Computed values

compound, symmetry, case, method, cell volume per atom [Å^3/atom], experiment
Re, Fm-3m, -, LDA, 14, Re (P63/mmc): volume 14.71 Å³/atom (diffraction)
Cu₂Al₂Si₃P₇, P1, -, r²SCAN, 19, -
NbSiBr8, C2/m, no spin, r²SCAN+D4, 32, -
BiCu₂I₂, P3̄m1, -, r²SCAN+rVV10, 29, -
Ca3SnH2, Cmcm, -, r²SCAN, 22, "volume 21.93 Å³/atom (296 K, diffraction)"
TmV2F11, I4/mcm, -, PBE+U, 13, -
CrSn2TaO6, R3, -, r²SCAN, 16, -
hexagonal ReB2, P63/mmc, at 16 GPa, PBEsol, 9, ReB2 (P63/mmc) at ambient pressure: volume 9.08 Å³/atom (diffraction)
Al₃N₂As, P3m1, -, PBE, 14, -
CsZnGa₆, R3̄m, -, r²SCAN, 23, -
zinc indium selenide (ZnIn₂Se₄), I4̄, -, r²SCAN, 27, volume 26.60 Å³/atom (diffraction)
AgGaCl5, C2/m, -, r²SCAN+rVV10, 26, -
NaCa₂BiH₂, Cmcm, -, r²SCAN, 22, -
Na₅TiNb₃O₁₂, P3, -, r²SCAN, 12, -
V₂SnC MAX phase, -, -, PBEsol, 13, -
BiNbO4, Cmmm, -, PBE, 15, BiNbO4 (P-1): volume 13.55 Å³/atom (diffraction)
manganese monochloride (MnCl), C2/m, -, r²SCAN, 22, -
ordered Sc₀.₅In₀.₅N, R3̄m, +0.5% isotropic strain within the (0001) plane, PBE, 12, -
TlCa₂SbSe₄, Cmmm, -, rev-vdW-DF2, 27, -
RbGaF₄, P4/mbm, -, r²SCAN+rVV10, 14, -
Ti, Fm-3m, -, PBE, 17, Ti (P63/mmc): volume 17.66 Å³/atom (diffraction)
NaGaTe₂, I4̄2d, -, HSEsol, 33, -
Na₂(NO₃)Cl, Pnma, -, r²SCAN+rVV10, 15, -
Nb₉B₂C₈, R3̄m, -, r²SCAN, 11, -